compound & symmetry & case & observed & method & remark & result \\
\hline
tetragonal Ce2HfN2S2 & I4/mmm & - & - & MACE-MPA-0 (machine-learned potential) & - & c44 45.05 GPa; polycrystalline Poisson's ratio ν (Hill average) 0.227; v_L (polycrystal) 5.090 km/s; v_t (polycrystal) 3.024 km/s; elastic-constant Debye temperature T_D 380.2 K \\
trigonal BiRuSbO6 & P-31c & (0001) slab, a half layer of Bi termination above 3 O & - & r2SCAN & - & outward displacement of the outermost Bi atoms relative to the slab centre -0.36 angstrom \\
cubic ScAl3(110) grown on cubic BN(110) & - & - & - & r2SCAN+rVV10 & this method failed a lab check: work of separation & interface separation energy 1.34 J m-2 \\
tetragonal Be2Cd2STe3 & P-4m2 & - & - & MS0 & - & direction-averaged hole mass m_h (harmonic mean) 0.298 mₑ \\
monoclinic Na2Li2IrO4 & C2/m & - & - & MS1 & - & maximum site-projected spin moment 0.642 Bohr magnetons \\
orthorhombic CsWO2F3 & Imma & - & - & r2SCAN & - & Pugh ratio (K/G) 2.77; longitudinal sound velocity 2.56 km/s; S-wave velocity V_S 1.27 km/s; average acoustic velocity 1.42 km/s; characteristic Debye temperature Θ 160 K; minimum lattice contribution to the thermal conductivity 0.40 W m-1 K-1 \\
tetragonal YScGa6 & P4/mmm & - & - & r2SCAN & - & reflectance (λ = 450 nm) 71 %; reflectance (λ = 550 nm) 71 %; reflectance (λ = 633 nm) 69 %; reflectance (λ = 650 nm) 69 % \\
hexagonal Y3IrGa3Ge2 & P-62m & - & - & r2SCAN & - & unscreened free-carrier plasma energy ħω_p 2.97 eV; minimum unscreened ħω_p over polarizations 2.77 eV; position of the lowest plasmon resonance 15.42 eV; solar absorptance α_s (opaque) 51 %; visible light transmittance of a 10 nm film 20 %; hyperbolic spectral bandwidth Δ(ħω) 0.00 eV \\
beta-Cu2P2O7 & C2/m & - & - & r2SCAN & - & spontaneous polarization 0.0 μC cm⁻² \\
hexagonal Co2RhSb3 & P-6m2 & - & - & r2SCAN+rVV10 & - & V/N 17 Å³/atom \\
Ag3VSe3S & R3m & interstitial S, in the growth that favours it most & - & r2SCAN+rVV10 with HSE06 band edges & - & charge-state -2 formation energy (E_F at the VB maximum) 4.54 eV \\
m-lanthanum vanadate & - & - & band gap = 3.5 eV (monoclinic monazite, powder) & r2SCAN & - & band gap E_g neglecting spin-orbit coupling (r2SCAN) 3.94 eV \\